Simulation summary

According to hybrid DFT (HSE06), Na2ZrPoO6 [R-3] has a calculated band gap of 2.65 eV.
According to DFT (r2SCAN), NbCoB3 [Cmcm] has a calculated band gap of 0.00 eV.
At the hybrid DFT (HSE06) level, monoclinic Sn₃O₄ [No. 14] shows a calculated band gap of 2.49 eV. In experiments on Sn3O4 (P21/c), the band gap is 2.46 eV (powder, nanostructure, UV-vis diffuse reflectance).
According to hybrid DFT (HSE06), Mg2SnS4 [P4122] has a calculated band gap of 2.47 eV. In experiments on Mg2SnS4 (orthorhombic, Pnma), the band gap is 2.05 eV (approximate).
At the DSH level, monoclinic C₆H₄Br₂O₂Se [No. 7] shows a calculated band gap of 5.69 eV.
According to hybrid DFT (HSE06), monoclinic LiCuMg₂O₄ [No. 15] has a calculated band gap of 1.99 eV.
At the hybrid DFT (HSE06) level, monoclinic Ba₂CrO₅ [No. 12] shows a calculated band gap of 2.35 eV.
At the DFT (r2SCAN) level, monoclinic Ba₃PtZrS₆ [No. 15] shows a calculated band gap of 1.61 eV.